Calculated properties

r2SCAN meta-GGA gives Pd7SnSb2 (I4/mmm) an interband ε2 averaged over 800–2500 nm of 55.
r2SCAN meta-GGA gives InPd3Sr2 (P63/mmc, No. 194) a Sr 4d contribution to N(EF) in states per eV per Sr atom of 0.44, a Pd 4d contribution to N(EF) in states per eV per Pd atom of 0.19, an In 5s contribution to N(EF) in states per eV per In atom of 0.057 and an In 5p contribution to N(EF) in states per eV per In atom of 0.80.
r2SCAN meta-GGA predicts that AlKO3Rb2 (C2/m, No. 12) has a formation energy of -2.12 eV atom⁻¹.
r2SCAN meta-GGA predicts that Ge8Ni8Y3(118) surface (I4/mmm, No. 139) (remark: on (118), with the saddle 0.49 eV below the gas) has a dissociative adsorption barrier of gas-phase H2O (r2SCAN) of 0.00 eV.
optB88-vdW predicts that AsC2Hf4S (P-6m2, No. 187) has a near-Fermi-level density of states (DOS, window half-width ≈ 0.2 eV) of 0.345 states/eV per atom.
r2SCAN meta-GGA gives S2Se2V5 (C2/m, No. 12) an elastic constant C44 of 48.6 GPa, an elastic constant C55 of 29.8 GPa, an elastic constant C66 of 50.8 GPa, an elastic constant C15 of 1.7 GPa, an elastic constant C25 of 1.1 GPa and an elastic constant C35 of 10.7 GPa.
r2SCAN+U+rVV10 gives KMgMnCl6 (C2/c) an effective density of states in the valence band at room temperature of 2.3e+20 per cm³, a separation of the two highest valence bands in the VBM spin channel of 0.00 eV and an energy separation between the spin-up and spin-down valence-band maxima of 0.65 eV.
HSE06 hybrid DFT predicts that CoFe4O8Zn (F-43m, No. 216) has a net magnetization of 1.21 μB per atom. Experimentally, Co0.5Zn0.5Fe2O4 (alloy, Fd-3m) has a saturation moment per atom of 0.8286 μB (nanostructure, 4 K, VSM to 10 T).
DFT (PBEsol) predicts that Co3Ni3Pd (R3m, No. 160) has a net magnetization of 1.04 μB per atom.
r2SCAN meta-GGA gives F8Na2Zn3 (C2/m, No. 12) a density of 3.91 g/cm3, a formation energy ΔEcp relative to the most competing phases of 20 meV/atom and an E_coh of 3.75 eV atom⁻¹.
r2SCAN meta-GGA gives AlCa2Rh3 (R-3m, No. 166) an ε2 at 3 eV excluding the intraband (Drude) term of 9.4 and an ε2 at 5 eV excluding the intraband (Drude) term of 6.7.
r2SCAN meta-GGA gives AuCoSc2 (P4/mmm, No. 123) a spectral reflectance R(λ) at 450 nm of 45 %, a spectral reflectance R(λ) at 550 nm of 48 %, a spectral reflectance R(λ) at 633 nm of 44 % and a spectral reflectance R(λ) at 650 nm of 44 %.